Crystal; Symmetry; Case; Method; Remark; Result; measured
C32H32N2O4S4; P-1; -; r²SCAN+rVV10; -; "N 2p PDOS per atom integrated over occupied states 3.1; occupied N 2p band center relative to the valence band maximum -5.39 eV; S 3p PDOS per atom integrated over occupied states 3.7; occupied S 3p band center relative to the valence band maximum -4.29 eV"; -
RuSe2; C2/m; sheet, 2 layers; r²SCAN+D3(BJ); -; energy of cleavage 0.5 J/m^2; -
FePtNi; P4mm; -; r2SCAN; -; "electronic DOS in a window of about ±0.4 eV centered on the Fermi energy 0.869 states/eV per atom; spin polarisation in the vicinity of the Fermi level -60.51 %; max. atomic spin moment ms 3.139 μB"; -
NbPt; Pmma; -; r2SCAN; -; bulk modulus of elasticity 227 GPa; -
Sc3(SeO3)4F; P6_3; -; r2SCAN; -; "hydrostatic pressure coefficient of the energy gap 18.6 meV/GPa; calculated slope of Eg versus the natural logarithm of volume -1.05 eV; bulk modulus of elasticity 56.3 GPa"; -
ZnAlSbTe; Pmn2_1; temperature: 300, grain: 20; HSE06; -; c-axis κl at T = 300 K obtained by solving the BTE at the HSE06 level 13.45 W/(m K); -
La4Ag2ZnAl; R-3m; -; r2SCAN; -; "asymmetry parameter η of the Al EFG tensor 0.00; Al NQCC (absolute value) 1.31 MHz; highest NQR transition frequency for Al 0.393 MHz"; -
Ba2ZnGa2; Immm; -; r2SCAN; -; "magnetic polarization J 0.046 T; spin polarization P at the Fermi energy 6 %"; -
amorphous Ge40Te31S29; -; -; r²SCAN+rVV10; a learned potential made the glass; "mass density (ρ) 4.435 g/cm³; tensile modulus 25.456 GPa; average CN 2.813; average bond distance 2.479 angstrom; formation energy -0.085 eV atom⁻¹"; -
Ba2HfSe3S; Immm; -; r²SCAN+rVV10; -; "stiffness coefficient c44 20.5 GPa; stiffness coefficient c55 18.9 GPa; stiffness coefficient c66 28.2 GPa"; -
Cu2Mg(PO4)2; P1; at a temperature of 300 K; r2SCAN; -; "cubic anharmonic force as a percentage of the harmonic force at classical thermal displacements 14; four-phonon percentage of the total scattering rate of heat-carrying phonons 11; percentage contribution of tunneling to thermal conductivity 5"; -
Be2HfF8; P4/nnc; -; r2SCAN; -; net magnetic moment μ 0.0 Bohr magnetons per atom; -
NaCuC2; P4/mmm; -; MACE-MPA-0 (machine-learned potential); -; lowest zone-center optical phonon frequency (negative if imaginary) 116.4 cm⁻¹; -
NbVW; Cmme; -; r2SCAN; -; "electric field gradient Vzz at Nb -5.41 ×10²¹ V/m²; asymmetry parameter η of the Nb EFG tensor 0.93; Nb NQCC (absolute value) 41.9 MHz; highest NQR transition frequency for Nb 6.46 MHz; electric field gradient Vzz at V 0.41 ×10²¹ V/m²; asymmetry parameter η of the V EFG tensor 0.30"; -
gamma-InSe; -; oxygen-on-selenium substitution (O_Se), 3a position (0, 0, 0.49), optimal growth conditions for forming this defect; r²SCAN+rVV10 with HSE06 band edges; -; defect formation enthalpy with the Fermi energy at midgap 0.88 eV; -
Pb2CdSeTe2; P3m1; (11-20)-oriented surface, 4.4 Å thick film; HISS; -; calculated band gap Eg 2.0 eV; -
monoclinic ZrO2; P2_1/c; -; rigid-ion Morse (force field); -; volume 12 A^3/atom; volume = 11.88 Å³/atom (diffraction)
NdZnPO; R-3m; conduction electrons; r²SCAN+SOC; -; "thermoelectric power (TEP) at 300 K with doping of 1e+18 per cubic centimetre -604 μV K⁻¹; thermoelectric power (TEP) at 300 K with doping of 1e+19 per cubic centimetre -406 μV K⁻¹; thermoelectric power (TEP) at 300 K with doping of 1e+20 per cubic centimetre -212 μV K⁻¹; thermoelectric power (TEP) at 300 K with doping of 1e+21 per cubic centimetre -67 μV K⁻¹"; -
VCoGe; Pnma; -; r2SCAN; -; bulk resistivity times mean free path along the axis where the product is largest 230 ×10⁻¹⁶ Ω m²; -
SrCaNF; R3m; calcium-on-strontium antisite (Ca_Sr), growth conditions giving the lowest defect formation energy; r²SCAN with HSE06 band edges; -; "formation energy E_f of the defect with charge 0 for a Fermi level at the top of the valence band 0.00 eV; formation energy E_f of the defect with charge -1 for a Fermi level at the top of the valence band 2.99 eV; formation energy E_f of the defect with charge -2 for a Fermi level at the top of the valence band 6.14 eV"; -
amorphous TiO2; -; Mg on Ti's site, mean over sites; r2SCAN; "the same calculation in HSE06 failed its lab check; a learned potential made the glass"; "(-1/0) thermodynamic transition level above the valence band edge 1.39 eV; (-2/-1) thermodynamic transition level above the valence band edge 0.63 eV; (-2/0) thermodynamic transition level above the valence band edge 1.01 eV"; -
Co3O4; Fd-3m; -; vdW-DF2; -; a 8.287 angstrom; a = 8.08 Å (spinel)
Hf2TiNi3PdAs4; Pm; -; r2SCAN; -; stiffness coefficient c46 -2.6 GPa; -
CSe2; P4_2/mnm; -; rVV10; doubtful; electron band mass 0.82 mₑ; -